| crystal | space group | system | lab value | method | remark | result |
|---|---|---|---|---|---|---|
| Hg2MgSe2S | No. 36 | - | - | HSE06 + SOC | - | Seebeck coefficient at zero doping and T = 900 K -552 μV K⁻¹ |
| AlInO3 | No. 161 | - | - | r²SCAN | - | m_h* (harmonic average over directions) 2.753 m0 |
| K3Cu2MgF9 | P4/mmm | - | - | r²SCAN | - | ΔH_f -2.77 eV/atom |
| NiPt | R-3m | - | NiPt (disordered, Fm-3m): saturation moment per atom = 0.25 μB (disordered, vibrating sample magnetometer) | r2SCAN + SOC | - | total spin magnetisation (μ₀M_spin) 0.48 T |
| beta-Ga2O3 | - | Zn–Li defect pair (Zn(Ga)–Li(i)) | - | HSE06 | - | binding energy for Fermi level at the host's own trapped hole's level (positive if bound) 0.00 eV; binding energy for E_F = E_v + E_g/2 (positive if bound) 0.75 eV; binding energy for n-type limit, E_F = E_c (positive if bound) 0.75 eV; binding energy for neutral defects (positive if bound) 3.95 eV |
| HfYCa2Sb4 | No. 10 | - | - | r2SCAN+rVV10 | - | electron occupation of the 4d subshell per yttrium atom 2.0; electron occupation of the 5d subshell per hafnium atom 2.8; electron occupation of the 5s subshell per antimony atom 1.6; occupied Sb 5s band center relative to the Fermi level -8.64 eV; electron occupation of the 5p subshell per antimony atom 4.2; occupied Sb 5p band center relative to the Fermi level -1.73 eV |
| CuAu (101)/fluorite-type CaF2 (110) stack | - | - | - | r2SCAN+rVV10 | this method failed a lab check: a work of adhesion's change between two substrates | ideal work of separation (W_sep) 0.48 J/m²; W_ad (capped at 2γ_metal) 0.48 J/m²; wetting angle θ 131 degrees |
| Ga2AgNaO4 | No. 82 | - | - | r²SCAN | - | electric field gradient (EFG) V_zz at sodium nuclei 1.44 ×10²¹ V/m²; (V_xx − V_yy)/V_zz at the Na site 0.00; Na quadrupolar coupling magnitude 3.62 MHz; highest nuclear quadrupole resonance frequency of sodium 1.81 MHz; electric field gradient (EFG) V_zz at silver nuclei 8.01 ×10²¹ V/m²; (V_xx − V_yy)/V_zz at the Ag site 0.00 |
| IrFe8Mo3 | No. 156 | - | - | r²SCAN | metallic, and in good metals electrons carry most of the heat | ratio of bulk modulus to shear modulus 2.31; compressional wave velocity 5.53 km s⁻¹; transverse sound velocity 2.90 km s⁻¹; mean acoustic wave velocity 3.24 km s⁻¹; Debye temperature θ_D 412 K; minimal lattice thermal conductivity (k_min) 1.2 W m-1 K-1 |
| rock-salt CrN | - | - | volume = 8.92 Å³/atom (diffraction) | MACE-MPA-0 (a learned potential that was trained on PBE), at its own relaxed structure and not DFT's | - | cell volume per atom 8.7 Å³ per atom |
| PtMn2Ti | No. 123 | neutral Pt vacancy defect, Pt-rich | - | r²SCAN | - | formation enthalpy 4.03 eV |
| Pb5Si3 | No. 6 | - | - | r²SCAN | without LO-TO splitting | ω_max(Γ) 293 cm^-1 |
| W2Ti3 | No. 166 | - | - | PBEsol | - | ΔH_f -0.02 eV/atom |
| CuMgMn3O8 | Cm | - | - | r2SCAN+U | - | stiffness coefficient c11 195 GPa; stiffness coefficient c12 84.1 GPa; stiffness coefficient c13 105 GPa; stiffness coefficient c22 256 GPa; stiffness coefficient c23 73.2 GPa; stiffness coefficient c33 227 GPa |
| Sn4Pd15Sb | No. 123 | - | - | r²SCAN | - | calculated band gap with SOC 0.00 eV |
| Ti6CN2 | P42/mnm | - | - | r²SCAN | - | frequency-pressure slope of the highest phonon mode 4.4 cm-1/GPa; −d ln ω_max/d ln V 1.34; lowest mode Grüneisen parameter γ_i, excluding modes below 50 cm-1 -1.0; K_0 209 GPa |